formula; symmetry; system; theory; remark; result; observed
Ca2MgNi2; C2/c; -; DFT-r2SCAN; -; "principal EFG component V_zz at the Ca site 2.48 ×10²¹ V/m²; calcium electric field gradient (EFG) asymmetry parameter 0.60; absolute value of eQV_zz/h at the calcium nucleus 2.44 MHz; highest-frequency Ca NQR line 0.504 MHz; principal EFG component V_zz at the Mg site -1.42 ×10²¹ V/m²; magnesium electric field gradient (EFG) asymmetry parameter 0.57"; -
YTaN2; Pnma; -; DFT-r2SCAN; -; "absorption cross section per unit volume of a small sphere in water from 400 to 700 nm 18 μm²/μm³; absorption cross section per unit volume of a small sphere in water from 700 to 1350 nm 5.1 μm²/μm³"; -
BaAg2SiSe2S2; C2; -; r2SCAN and r2SCAN+rVV10; -; "ion-clamped dielectric constant 6.17; ionic dielectric constant 5.53; refractive index 2.48; linear birefringence 0.185; optical reflectivity at photon energies below E_g 0.181; electronic contribution to the polarizability 29.3 Å³ per formula unit"; -
NdAlGe; I41md; -; RPBE; -; "cell parameter a 4.313 angstrom; c-axis lattice parameter 14.858 angstrom"; a = 4.224, c = 14.624 Å (tetragonal LaPtSi type, 4.8 K, single crystal neutron diffraction)
Na2Se2O7; P-1; -; DFT-r2SCAN; -; "electron eff. mass (20° off the (100) normal) 0.59 mₑ; electron effective mass at 18° from the c axis 0.67 mₑ; effective electron mass at 23° to the [11−1] direction 0.71 mₑ"; -
La2Zn5Si3; P4mm; -; DFT-r2SCAN; -; "number of 3p electrons per silicon atom in filled states 3.5; centre of gravity of the occupied Si 3p states with respect to the Fermi energy -3.64 eV"; -
KNaThF6; P-3; -; DFT-r2SCAN; -; "elastic constant C11 79.1 GPa; elastic constant C12 38.8 GPa; elastic constant C13 28.2 GPa; elastic constant C33 66.2 GPa; elastic constant C44 18.6 GPa; elastic constant C14 2.2 GPa"; -
Sr3Ge2B6O16; P-1; antisite B on the Ge sublattice (BGe); r2SCAN with HSE06 band edges; further charges may be stable; "acceptor ionization energy (0/1−) 2.01 eV; transition level ε(0/1−) measured down from the CBM 4.60 eV"; -
Mg2AtBr3; P-3m1; -; r2SCAN+rVV10; -; "in-plane (ab) electron effective mass 0.26 mₑ; electron mass parallel to the c-axis 0.29 mₑ"; -
Ca2Mg12In7; P-3; -; DFT-r2SCAN; -; "Bader volume averaged over Ca sites 16.0 Å^3; Bader volume averaged over Mg sites 9.1 Å^3; Bader volume averaged over In sites 51.7 Å^3"; -
Cs2SeI4; I4/mmm; -1.2% biaxial strain in the (001) plane; DFT-r2SCAN; without LO-TO splitting; highest phonon wavenumber at q = 0 (without LO–TO splitting) 139 cm-1; -
K2NdP5O15; Cc; -; DFT-r2SCAN; -; "electron polaron coupling constant α 3.73; polaron binding energy E_pol (electron) 180 meV; polaron mass for electrons 1.3 mₑ; average energy of the polar longitudinal-optic modes 46 meV"; -
Mg2HfZrN4; P2/m; +2% biaxial strain in the (001) plane; MGGAC; -; average electron effective mass 0.40 mₑ; -
Cs2CuBr5; I4mm; -; r2SCAN+rVV10 shifted to the HSE06 gap; -; "computed absorption onset energy minus bandgap 0.21 eV; threshold energy for direct absorption of 10 per micrometer 1.17 eV; direct optical absorption coefficient α at λ = 589 nm 41 per μm; ideal solar cell efficiency for a 0.5 μm thick absorber with direct absorption only 23.5 %"; -
Zr2Mo2C3; C2/m; double counting: fixed, bands: pbesol, kelvin: 600; PBEsol+DMFT at 600 K with a fixed double counting, paramagnetic; -; "E_g (DMFT, paramagnetic) 0.0 eV; m*/m_DFT from DMFT 1.08; γ per formula unit (DMFT) 8.6 mJ/(mol K²); largest screened local moment along one axis from paramagnetic DMFT 0.13 μB; largest DMFT instantaneous on-site magnetic moment (z component) 1.74 μB"; -
Zn2SnSiP4; I-4; electrons; HSE06 with spin–orbit coupling; -; "maximum power factor divided by relaxation time at 300 K 13 ×10¹⁰ W/(m K² s); maximum power factor divided by relaxation time at 600 K 42 ×10¹⁰ W/(m K² s); maximum power factor divided by relaxation time at 900 K 79 ×10¹⁰ W/(m K² s)"; -
BaZnS2; Pnma; -; r2SCAN+rVV10; -; "Bader volume averaged over Ba sites 26.9 Å^3; Bader volume averaged over Zn sites 14.1 Å^3; Bader volume averaged over S sites 30.9 Å^3"; -
ordered Ca3Mg0.5Zn0.5; I4/mmm; -; DFT-r2SCAN; -; "interband imaginary permittivity ε″ at 0.5 eV 46; interband imaginary permittivity ε″ at 0.75 eV 24; interband imaginary permittivity ε″ at 1 eV 21; interband imaginary permittivity ε″ at 1.25 eV 15; interband imaginary permittivity ε″ at 1.5 eV 7.8; interband imaginary permittivity ε″ at 2 eV 4.0"; -
NaMnBr3; R-3; -; r2SCAN+U+rVV10 shifted to the HSE06 gap; -; "real part of the refractive index at 589 nm with the electric field perpendicular to c 1.88; n_c(589 nm) 1.87"; -
Rb2NaAl6F21; C2; antisite Al on the Na sublattice (AlNa); r2SCAN with HSE06 band edges; "further charges may be stable; By its imaginary polar vibration the perfect crystal would distort at 0 K, and these numbers are for the undistorted form"; "transition level ε(2+/0) measured from the VBM 7.59 eV; transition level ε(2+/0) measured down from the CBM 1.97 eV"; -
Ca2Sb; I4/mmm; holes; HSE06 with spin–orbit coupling; -; "S (300 K, doping 1e+18 cm⁻³) 611 μV/K; S (300 K, doping 1e+19 cm⁻³) 414 μV/K; S (300 K, doping 1e+20 cm⁻³) 225 μV/K; S (300 K, doping 1e+21 cm⁻³) 76 μV/K"; -
β-Ga2O3; -; O-site S paired with Ga-site In (SO–InGa); DFT-HSE06; In_Ga–S_O(+4) may not be converged; "transition level ε(4+/2+) measured from the VBM 1.11 eV; transition level ε(4+/2+) measured down from the CBM 3.07 eV"; -
monolayer BiOI in contact with Tl(0001); -; -; r2SCAN+rVV10; -; "unrelaxed work of adhesion 0.359 J/m²; out-of-plane spacing between the 2D layer and the electrode 3.36 angstrom; contact work function 3.59 eV; ΔE_vac on adding the sheet 0.605 eV"; -
Pr6Si4S17; P-1; -; DFT-r2SCAN; -; "electron density-of-states effective mass 5.7 mₑ; effective conduction band density of states (300 K) 3.4e+20 per cm³; energy separation to the next conduction band 0.00 eV; m_h 9.0 mₑ; hole density-of-states effective mass 7.8 mₑ; N_v at 300 K 5.5e+20 per cm³"; -
Au3Sn2Bi2; C2/m; -; r2SCAN+rVV10; -; "elastic constant C44 13.5 GPa; elastic constant C55 23.0 GPa; elastic constant C66 20.3 GPa; elastic constant C15 -11.8 GPa; elastic constant C25 -6.8 GPa; elastic constant C35 -9.2 GPa"; -
Pt6GaSn; P4/mmm; -; DFT-r2SCAN; -; "CIELAB lightness L* 84; CIELAB a* -1; b* value 1; CIELAB chroma C* 1"; -
ErPdSb; F-43m; -; DFT-HSE06; -; "number density of carriers of each sign without doping at 300 K 7.7e+15 per cm³; number density of carriers of each sign without doping at 600 K 1.3e+18 per cm³; number density of carriers of each sign without doping at 900 K 8.7e+18 per cm³"; -
RbCeIn2Br6; R3; -; r2SCAN+U shifted to the HSE06 gap; -; "refractive index in the long-wavelength limit 1.79; ion-clamped dielectric constant 3.21; 589 nm refractive index 1.84; birefringence Δn at long wavelengths 0.018; birefringence Δn at 589 nm 0.020; Abbe's number 26"; -
ordered HfGe0.75Sn0.25; Cmm2; -; DFT-PBEsol; doubtful: it relaxed to a cell whose proportions differ from the given one's by over 8%; atomic volume 19.2 Å³/atom; -
Ca2Mg12Al7; P-3; -; DFT-r2SCAN; -; "width of the hyperbolic region 0.00 eV; interband ε_2 averaged over 800–2500 nm 45"; -
AlAs1−xSbx (x = 0.25)/AlAs heterojunction, pseudomorphic on In0.5625Al0.4375P(001); -; -; HSE06 with spin–orbit coupling; -; "conduction band offset E_c(AlAs) − E_c(AlAs0.75Sb0.25) -0.00129 eV; valence band offset E_v(AlAs0.75Sb0.25) − E_v(AlAs) 0.448 eV; computed band gap of AlAs0.75Sb0.25 1.49 eV; computed band gap of AlAs 1.94 eV"; -
AgZn2InS4; I-42m; -; DFT-r2SCAN; -; magnetization M 0.00 μ_B/atom; -